According to HSE06 + spin-orbit coupling, electron carriers in KAs4O6Br (P6/mmm, #191) has a highest power factor over relaxation time (300 K) of 18 ×10¹⁰ W/(m K² s), a highest power factor over relaxation time (600 K) of 50 ×10¹⁰ W/(m K² s) and a highest power factor over relaxation time (900 K) of 74 ×10¹⁰ W/(m K² s). According to r2SCAN+rVV10, AgAuF5 (C2) has a formation energy of -1.23 eV/atom. At the r2SCAN meta-GGA level, SrIrB (Cmce, #64) shows a colour CIELAB (L*) of 72, a colour CIELAB (a*) of 0.00, a colour CIELAB (b*) of -1 and a colour CIELAB (C*) of 1. According to HSE06+D3, ErOBr (P4/nmm, #129) (remark: 4f levels left out) has a computed band gap of 5.50 eV. At the PBEsol + spin-orbit coupling level, YPdAuSi2 (I-4m2, #119) shows a phonon energy below which half of the resistivity at 77 K lies of 12 meV. At the r2SCAN meta-GGA level, La3Mn2C6 (P63/m) shows a density of 5.99 g/cm³. At the r2SCAN meta-GGA level, K2GaB5O10·4H2O (C2221) shows a hole mass (along c) of 3.6 m_e, a hole mass (along b) of 21 m_e and a hole mass (along a) of 31 m_e. According to r2SCAN meta-GGA, Y4GeAsSe2 (P2/m, #10) has an elastic constant (C46) of 16.8 GPa. At the r2SCAN+D4 level, moissanite-6H (SiC) (-0.5% biaxial strain parallel to (10-10)) shows a volume of 10.2 Å³/atom. When unstrained SiC (6-layer polytype, P63mc) is measured, the volume is 10.36 Å³/atom (diffraction). At the r2SCAN meta-GGA level, Tl4GeS4 (Cc, #9) shows a magnetic moment of 0.00 μB/atom. According to HSE06 hybrid DFT, a Cu-on-Zn substitution next to an Al-on-Zn substitution in ZnO (remark: shallow levels aren't counted) has a highest stable charge of 1 e and a lowest stable charge of 0 e. At the r2SCAN with HSE06 band edges level, a Ga antisite on the S site in tetragonal AgGaS2 (remark: further charges may be stable) shows an emission width at 300 K (hole capture at charge 0) of 0.29 eV. At the HSE06 hybrid DFT level, CmPN2 (C2/c) shows a computed least direct gap of 2.51 eV and a computed band gap with spin-orbit coupling of 1.85 eV. According to r2SCAN meta-GGA, Mo12FeSi3 (Pmmm) has a states at the Fermi level per eV per atom of its element (Mo 4d) of 0.50, a states at the Fermi level per eV per atom of its element (Fe 3d) of 0.74 and a states at the Fermi level per eV per atom of its element (Si 3p) of 0.12. At the HSE06 hybrid DFT level, AlB3N3P (P-6m2, #187) shows a computed band gap of 1.19 eV. At the DFT (PBEsol) level, Sc2O2Se (P-3m1, #164) shows an elastic constant C13 of 88.79 GPa, an elastic constant C33 of 239.0 GPa, an elastic constant C44 of 89.98 GPa, a Poisson's ratio (Hill average) of 0.269, a longitudinal speed of sound in a polycrystal of 7.055 km/s and a transverse speed of sound in a polycrystal of 3.967 km/s.